According to r2SCAN shifted to the HSE06 gap, Cm4VO4Se4 [C2/m] has a calculated absorption threshold measured from the band-gap energy of 0.07 eV, a direct absorption edge (α = 10 μm⁻¹) of 2.01 eV, a linear absorption coefficient (direct transitions, 589 nm) of 7.4 per μm and an ideal solar cell efficiency η (thickness L = 0.5 μm, direct absorption) of 24.1 %. According to MVS, a sheet of W2SeTe3 [Cm] (4 layers) (remark: doubtful) has a VBM depth below vacuum of 4.02 eV. According to PBEsol+SOC, a (100) film of Pt4In (about 9 Å thick ({310} on the underlying cubic axes), with Ni for the outermost Pt) has a magnetization M of 0.07 μB per atom. At the r2SCAN level, Cu4Te3 [Pmmn] shows a density of 7.28 g cm⁻³, a cohesive energy (E_coh) of 3.28 eV per atom and a D(E_F) of 0.396 per eV per atom. In experiments on Cu4Te3 (rickardite, tetragonal, P4/nmm), the density is 7.54 g/cm³. At the HSE06 level, Cs2SnI5Br [I4mm] shows a calculated minimum vertical gap between the valence and conduction bands of 0.88 eV, a calculated electronic band gap E_g with SOC included of 0.75 eV and a calculated E_g^dir (with SOC) of 0.75 eV. In the lab, Cs2SnI5Br (alloy, Fm-3m) shows a band gap of 1.38 eV (film, optical absorption edge). According to r2SCAN0, ceria (CeO2) [Fm-3m] has an elastic stiffness coefficient c33 of 420 GPa, an elastic stiffness coefficient c44 of 60.0 GPa and an elastic stiffness coefficient c66 of 60.0 GPa. In the lab, it shows a C44 of 60 GPa (fluorite, single crystal, 298 K). At the r2SCAN level, La2Au4ZnSn [P-3m1] (remark: metallic, and in good metals electrons carry most of the heat) shows a B/G of 4.52, a longitudinal wave velocity of 3.17 km/s, a shear sound velocity of 1.31 km/s, a Debye-averaged speed of sound of 1.48 km/s, a Debye temperature of 155 K and a lower limit of lattice thermal conductivity of 0.40 W m-1 K-1. According to r2SCAN, a (01-12) slab of HfNb3C4 [P-3m1] has a surface energy per unit area of 2.38 J/m2. According to r2SCAN+U, SnMoF6 [P-1] has a calculated minimum vertical gap between the valence and conduction bands of 1.78 eV and a calculated electronic band gap E_g with SOC included of 1.78 eV. At the r2SCAN level, Sc3Zr2N4 [R-3m] shows a volume of 13.2 Å3/atom. At the r2SCAN level, BaRhPdSn2 [I-4m2] shows a Ba 5p orbital occupancy per atom of 6.0, a band center ε_5p − E_F of occupied Ba states of -13.71 eV, a Rh 4d orbital occupancy per atom of 8.6, a band center ε_4d − E_F of occupied Rh states of -2.16 eV, a Pd 4d orbital occupancy per atom of 9.4 and a band center ε_4d − E_F of occupied Pd states of -3.30 eV. At the r2SCAN level, Cu2AsPO7 [Cm] (remark: without LO-TO splitting) shows a highest-frequency Γ mode without LO–TO splitting of 1137 cm^-1.